What is the first ionization potential of selenium (Se)? It is 941 kJ/mol.

The first ionization potential of lutetium (Lu) is 524 kJ/mol.